Br6EuFr2Na (space group Fm-3m, cubic) was studied in HSE, where its calculated VBM–CBM gap equals 1.59 eV.
Within r²SCAN, strontium arsenide (Sr3As2) (space group Immm, orthorhombic) is found to have a bulk modulus B_0 of 28 GPa.
Substitutional fluorine on the tellurium site in BeTe2Zn (space group Pmn2_1, orthorhombic) (2a position with (x, y, z) = (0, 0.1, 0.38)) was studied in r2SCAN+rVV10 with HSE06 band edges, where its no. of unpaired electrons for defect charge +1 equals 0.00, its no. of unpaired electrons for defect charge -1 equals 0.00, its no. of unpaired electrons for defect charge -2 equals 1 and its no. of unpaired electrons for defect charge -3 equals 0.00.
a-Al29Hf7.4La6.9O32.9N23.8 was studied in r2SCAN+rVV10 (remark: a learned potential made the glass), where its ρ equals 5.134 g/cc, its modulus of elasticity equals 143.831 GPa, its mean number of nearest neighbours around a cation equals 4.806, its average bond length d_avg equals 2.054 Å and its formation energy relative to the pure elements equals -2.535 eV per atom.
Within r2SCAN+rVV10, BrClPaSe2 (space group P-1, triclinic) is found to have an energy above the convex hull of 39 meV/atom, a cohesive energy of the solid of 4.52 eV per atom and a mass density of 5.57 g/cc.
Ga3Ti5Zr (space group P6_3/mcm, hexagonal) was studied in r²SCAN, where its Zr-4d N(E_F) per eV per Zr atom equals 0.90, its Ti-3d N(E_F) per eV per Ti atom equals 1.03, its Ga-4s N(E_F) per eV per Ga atom equals 0.016 and its Ga-4p N(E_F) per eV per Ga atom equals 0.15.
orthorhombic perovskite O3PrRu was studied in r²SCAN, where its elastic constant C11 equals 296 GPa, its elastic constant C12 equals 160 GPa, its elastic constant C13 equals 181 GPa, its elastic constant C22 equals 331 GPa, its elastic constant C23 equals 133 GPa and its elastic constant C33 equals 231 GPa.
Within r²SCAN, amorphous nickel-yttrium-tantalum-lanthanum alloy (68 at.% Ni, 17 at.% Y, 8 at.% Ta and 7 at.% La) (remark: a learned potential made the glass) is found to have a ρ of 8.362 g/cc and a formation energy relative to the pure elements of -0.205 eV per atom.
Within PET-OMAD-S (machine-learned potential), ordered GaP0.5As0.375Sb0.125 (space group P3m1, trigonal) (-1% uniaxial strain parallel to [11-20]) is found to have a mean atomic volume of 21.9 A^3/atom.
Within r2SCAN+rVV10, Ag2CdSiTe2Se2 (space group Fmm2) (at 300 K) is found to have a frequency at 50% cumulative lattice thermal conductivity for 100 nm grains of 31 cm⁻¹ and a frequency at 90% cumulative lattice thermal conductivity for 100 nm grains of 90 cm⁻¹.
Within r²SCAN, CuEuFS (space group P4/nmm, tetragonal) is found to have a vib. free energy (50 K) of 31 meV/atom, a vib. free energy (100 K) of 27 meV/atom, a vib. free energy (200 K) of 6 meV/atom, a vib. free energy (298 K) of -25 meV/atom, a vib. free energy (600 K) of -163 meV/atom and a vib. free energy (1000 K) of -404 meV/atom.
Within r²SCAN, Ag4La5Ni (space group P4/mmm, tetragonal) is found to have a mean Bader atomic volume of lanthanum of 24.4 Å³, a mean Bader atomic volume of nickel of 23.8 Å³ and a mean Bader atomic volume of silver of 29.8 Å³.
C6Fe2MnY3 (space group Amm2, orthorhombic) was studied in r²SCAN, where its maximum local magnetic moment equals 2.52 μB, its volume magnetization μ_0M equals 0.48 T, its absolute DOS spin polarization at E_F equals 19 % and its ferromagnetic stabilization energy relative to the lowest competing magnetic order equals 28 meV per magnetic atom.
Ag15Ba16HNSb15 (space group Amm2, orthorhombic) was studied in HSEsol, where its mass density equals 6.46 g/cc and its energy relative to competing phases equals 35 meV/atom.
Within r²SCAN, AsBi2HO6 (space group Cm, monoclinic) is found to have an electric field gradient (EFG) V_zz at bismuth nuclei of -36.7 ×10²¹ V/m², an EFG asymmetry parameter η at the Bi site of 0.56, a Bi quadrupolar coupling constant C_Q (absolute value) of 374 MHz, a highest nuclear quadrupole resonance frequency of bismuth of 60.8 MHz, an electric field gradient (EFG) V_zz at hydrogen nuclei of 4.14 ×10²¹ V/m² and an EFG asymmetry parameter η at the H site of 0.02.
Within perturbation theory (r2SCAN), Ca2SiSe4 (space group Pnma) is found to have a high-frequency dielectric constant ε_∞ used in the AMSET calculation of 4.7.
Within HSE, O vacancy in Sr2InNbO6 (space group P21/c) (site 4e at 0.26 0.73 0.46) (remark: further charges may be stable) is found to have a transition level ε(2+/0) measured from the VBM of 3.20 eV, a transition level ε(2+/0) measured down from the CBM of 2.07 eV, a transition level ε(0/-) measured from the VBM of 4.38 eV and a transition level ε(0/-) measured down from the CBM of 0.90 eV.
Ca4NTe2 (space group I4/mmm, tetragonal) was studied in r2SCAN+rVV10, where its absorption cross section per particle volume (C_abs/V) for a small sphere immersed in water, 400 to 700 nm equals 3.7 μm²/μm³ and its absorption cross section per particle volume (C_abs/V) for a small sphere immersed in water, 700 to 1350 nm equals 21 μm²/μm³.
Cl9P2Rb3 (space group P-3m1, trigonal) was studied in r2SCAN+rVV10, where its ⟨q_Bader⟩(Rb) equals 0.88 e, its ⟨q_Bader⟩(P) equals 1.26 e and its ⟨q_Bader⟩(Cl) equals -0.57 e.
Ge2In3La3Rh (space group P-62m, hexagonal) was studied in r²SCAN, where its heat of formation equals -0.85 eV per atom.
Electron self-trapping in O6PdSr3Zn (space group R-3c, rhombohedral) was studied in r²SCAN, where its self-trapping energy equals 0.93 eV, its energy level below the conduction band minimum equals 1.92 eV and its strain energy of the distorted lattice equals 0.99 eV.
Within r²SCAN, HoIr2Si2 (space group I4/mmm, tetragonal) is found to have a G of 115 GPa, a modulus of elasticity of 288 GPa, a lateral contraction ratio ν of 0.25, a mass density of 12.4 g/cc, a bulk modulus under hydrostatic loading of 193 GPa and a universal anisotropic index of 0.16.
Within r2SCAN with spin–orbit coupling, ordered CuGa0.5Al0.5Se2 (space group I-4, tetragonal) is found to have a VB split-off energy of 0.12 eV, a spin splitting ΔE_VB of 3 meV, a valence-band spin-splitting constant of 0.14 eV Å and a conduction-band spin splitting Δ_c of 0.00 meV.
tin monosulfide (SnS) (space group P2_1/m, monoclinic) was studied in r2SCAN+rVV10, where its bulk modulus B_0 equals 33 GPa. Experiment gives SnS (Pnma) a bulk modulus of 38.68 GPa (polycrystal, 97% dense, ultrasonic speeds).
Within r2SCAN with spin–orbit coupling, C30H38N6O4 (space group P-1, triclinic) is found to have a SOC-corrected r2SCAN band gap of 3.02 eV.
Within HSE, huntite-type B4O12Sc3Y is found to have an optical dielectric constant of 3.25, a n of 1.80, a double refraction of 0.078, a reflectance R (hν < E_g) of 0.082 and an electronic dipole polarizability of 22.1 Å³ per formula unit.
Within r²SCAN, Ca6FNSn2 (space group Fm-3m, cubic) is found to have a vib. free energy (50 K) of 34 meV/atom, a vib. free energy (100 K) of 30 meV/atom, a vib. free energy (200 K) of 12 meV/atom, a vib. free energy (298 K) of -17 meV/atom, a vib. free energy (600 K) of -147 meV/atom and a vib. free energy (1000 K) of -379 meV/atom.
Within OFR2, a neutral missing palladium atom (5-fold site) in Ba2Bi4CaPd3 (space group P-4m2, tetragonal) (pure-element reservoirs, 30-atom supercell) (remark: doubtful: it includes the strain energy of another functional's geometry) is found to have a defect formation energy of 0.99 eV.
Ag4Ga3La2Zn (space group P-4m2, tetragonal) was studied in r²SCAN, where its ρ × λ (worst axis) equals 22.6 ×10⁻¹⁶ Ω m².
Within r2SCAN+rVV10, WTeSe (space group P-6m2) is found to have a highest lattice vibrational frequency of 297 cm⁻¹, a first moment of the normalized phonon density of states of 165 cm⁻¹, a Debye characteristic temperature from the first moment of the phonon spectrum of 317 K, a largest phonon DOS gap of 0 cm⁻¹, a vibrational zero-point energy of 30.8 meV/atom and a specific heat capacity at constant volume c_V (T = 298 K) of 0.181 J g⁻¹ K⁻¹.
Within HSE06 with spin–orbit coupling, mobile electrons in h-gallium telluride is found to have a Seebeck coefficient at 300 K and a carrier concentration of 1e+18 cm⁻³ of -426 uV/K, a Seebeck coefficient at 300 K and a carrier concentration of 1e+19 cm⁻³ of -234 uV/K and a Seebeck coefficient at 300 K and a carrier concentration of 1e+20 cm⁻³ of -83 uV/K.
V2O3F (space group Amm2) (at 300 K) was studied in r2SCAN+U, where its frequency at 50% cumulative lattice thermal conductivity for 100 nm grains equals 155 cm⁻¹ and its frequency at 90% cumulative lattice thermal conductivity for 100 nm grains equals 332 cm⁻¹.